First-principles data

formula	space group	case	measured	functional	remark	result
GaZn4Cu5	P4/mmm	-	-	r2SCAN	-	magnetic moment 0.00 μ_B/atom
FeLi4F7	F-43m	-	-	r²SCAN+U	-	magnetic moment 0.00 μ_B/atom
PdTe2	P-3m1	+2.4% biaxial strain in the (0001) plane	-	PBE	without LO-TO splitting	highest phonon wavenumber at q = 0 (without LO–TO splitting) 167 cm^-1
ULi2F5	Cmmm	-	-	r²SCAN+U	-	formation enthalpy -3.55 eV per atom
NbSe2 (niobium diselenide)	Fd-3m	-	NbSe2 (P63/mmc): density = 6.3 g/cm³	r2SCAN	-	calculated density 6.15 g/cm3; signed distance to the hull of all other phases (positive above) 98 meV atom⁻¹; energy of cohesion 4.74 eV per atom; Fermi-level density of states 0.58 per eV per atom
AlB2-type molybdenum diboride	-	-	volume = 8.36 Å³/atom (diffraction)	PBEsol	-	atomic volume 8.6 Å³/atom
body-centered cubic barium	-	-	-	r2SCAN	-	DOS within ~0.2 eV of EF 1.241 states/eV per atom; mean Fermi velocity ⟨vF⟩ 3.937 10⁵ m/s; free-carrier plasma energy averaged over all directions 2.888 eV; orientation-averaged ρλ product 25.63 10⁻¹⁶ Ω m²
K4FeCrO8	P21/m	neutral O vacancy, O-rich	-	r²SCAN+U	-	E_form 1.17 eV
Ag2BC2	I4/mmm	-	-	vdW-DF-C09	-	atomic volume 12.3 Å³/atom
Sn2MgLi2	I4/mmm	-	-	a learned potential, on a structure that the potential relaxed and DFT didn't	-	MLIP-relaxed volume (no DFT relaxation) 20.11 Å³/atom; ΔEf with both energy and relaxation from an ML potential instead of DFT -0.270 eV per atom; MLP-predicted formation energy with respect to competing phases for a structure relaxed by the MLP only, without DFT 86 meV atom⁻¹
rocksalt lead selenide	Fm-3m	-	a = 6.097 Å (rock salt, 1.2 K, neutron powder diffraction), density = 8.15 g/cm³ (cubic)	PBEsol	-	unit-cell parameter a 6.104 Å; calculated density 8.359 g/cm3; mean distance to the closest neighbouring atom 3.052 Å; smallest first-neighbour distance of lead 3.052 Å; d_max from Pb to its first coordination shell 3.052 Å
Nb	Im-3m	-	-	r2SCAN	-	DOS within ~0.2 eV of EF 1.479 states/eV per atom; mean Fermi velocity ⟨vF⟩ 5.764 10⁵ m/s